Simulation summary

Within DFT (r2SCAN), SrPt3P (P4/nmm) is found to have a CIELAB lightness L* of 79, a CIELAB a* (+ red, − green) of -3 and a CIELAB chroma C* of 4.
Within hybrid DFT (HSE06), BaCu(CO3)F2 (P6_3/m) is found to have a calculated smallest direct gap of 3.95 eV.
Within DFT (r2SCAN), a randomly substituted solid solution of Y0.75Mg0.25B2 (P6/mmm) is found to have a volume per atom of 11.6 Å^3/atom.
Within hybrid DFT (HSE06), Mg vacancy in Mg3ZnTe4 (P-43m) (remark: further charges may be stable) is found to have a (3+/2+) charge transition level below the CBM of 2.72 eV, a (2+/0) charge transition level above the VBM of 0.45 eV, a (2+/0) charge transition level below the CBM of 2.37 eV, a (0/2−) charge transition level above the VBM of 1.10 eV and a (0/2−) charge transition level below the CBM of 1.72 eV.
Within rMS-RPBEl, URe2 (P63/mmc) (+3% uniaxial strain along [0001]) is found to have a density of states within about 0.4 eV of the Fermi energy of 1.712 states/eV per atom.
defect chalcopyrite zinc gallium selenide was studied in r²SCAN0, where its calculated smallest direct gap equals 3.54 eV. As measured, it has a band gap of 2.2 eV (defect chalcopyrite, 298 K, approximate).
a barium hexafluorosilicate(11-20) slab (R-3m) (14.4 Å slab) was studied in HSEsol+SOC, where its conduction band minimum below the vacuum level equals 1.09 eV.
quaternary Heusler MnFeCoGa (F-43m) (1/1 superlattice) was studied in LAK, where its net spin moment equals 1.96 μB/atom. Measurements on MnFeCoGa (F-43m) find a saturation moment per atom of 0.8025 μB (5 K, SQUID magnetometry).
La2CuAlS5 (Cmc2_1) (temp. 300 K) was studied in DFT (r2SCAN), where its single-grain lattice thermal conductivity κl (a axis, 100 nm grain) equals 2.3 W m-1 K-1, its b-axis lattice thermal conductivity of a single 100 nm grain equals 0.78 W m-1 K-1 and its lattice thermal conductivity along the c axis within a single 100 nm grain equals 1.1 W m-1 K-1.
ordered PbSe0.5Te0.5 (R-3m) was studied in DFT-PBEsol, where its calculated smallest direct gap equals 0.414 eV. When PbSe0.5Te0.5 (alloy, Fm-3m) is measured, the band gap is 0.3 eV (300 K, optical gap).
GaAsO3 (Cm) was studied in DFT (r2SCAN), where its NLO coefficient d_powder equals 3.30 pm/V, its max. d_SHG (all polarizations parallel) equals 5.03 pm/V and its Miller coefficient equals 0.146 pm/V.
Within DFT (r2SCAN), Cu2Al2SeS3 (C2) (at 600 K) is found to have a single-grain lattice thermal conductivity κl (a axis, 100 nm grain) of 1.6 W m-1 K-1, a b-axis lattice thermal conductivity of a single 100 nm grain of 1.4 W m-1 K-1 and a lattice thermal conductivity along the c axis within a single 100 nm grain of 1.5 W m-1 K-1.
TiCoCuAl (Pmm2) was studied in PET-OMat-S (machine-learned potential), where its formation energy from the elements equals -0.21 eV atom⁻¹.
Within hybrid DFT (HSE06), MgRhF6 (R-3) is found to have a clamped-ion dielectric permittivity ε(∞) of 2.54, a refractive index (RI) of 1.59, a linear birefringence of 0.016, an optical reflectivity at photon energies below Eg of 0.052 and a clamped-ion polarisability of 7.91 Å³ per formula unit.
SrAl2C2 (P-3m1) (+0.8% equibiaxial strain in (0001)) was studied in DFT (LDA), where its volume per atom equals 13.8 Å^3/atom.
Within HSEsol, CsGeI3 (R3m) is found to have a calculated smallest direct gap of 1.03 eV. As measured, CsGeI3 (R3m) has a band gap of 1.51 eV (20 K, band-edge photoluminescence peak).
Within r²SCAN+rVV10, LiAlP2S6 (C2/c) is found to have a me* along b of 0.39 m0, an electron effective mass me* at 3° to [10−1] of 3.6 m0 and an electron effective mass me* at 27° to [101] of 4.0 m0.
Within DFT (r2SCAN), Ba3Nb2O7 (I4/mmm) is found to have a distance between the nearest niobium and oxygen atoms of 2.05 Å and a distance between the nearest barium and oxygen atoms of 2.68 Å.
Within r²SCAN+rVV10 with HSE06 band edges, Ac on Cs's site in Cs2Ac2ZrSe6 (C2/m) (remark: further charges may be stable) is found to have a zero-phonon line for hole capture in charge state +1 of 2.09 eV, a structural relaxation energy after a defect of charge +1 captures a hole of 0.45 eV, an average phonon energy for hole capture in charge state +1 of 18 meV, a lower bound on the HR factor for hole capture at charge +1 of 24.4, a classical barrier ΔEb for non-radiative hole capture in the +1 charge state of 1.51 eV and an emission maximum assuming radiative hole capture by a center of charge +1 of 1.64 eV.
Within DFT (r2SCAN), LaPdIn6 (P4/mmm) is found to have a mean Bader charge on lanthanum atoms of 1.44 e, a mean Bader charge on palladium atoms of -0.89 e and a mean Bader charge on indium atoms of -0.09 e.
Within DFT (r2SCAN), Ag3MgF6 (P21/c) is found to have a μ0M of 0.087 T.
AgInS (Ima2) was studied in r²SCAN+D3(BJ), where its density of states within about 0.4 eV of the Fermi energy equals 0.247 states/eV per atom.
Ba2HOI (P3m1) was studied in r²SCAN+rVV10, where its volume per atom equals 28.1 Å^3/atom.
hexagonal iron germanide (P6/mmm) was studied in r²SCAN+rVV10, where its volume per atom equals 14.5 Å^3/atom. In the lab, FeGe (P213) shows a volume of 12.89 Å³/atom (diffraction).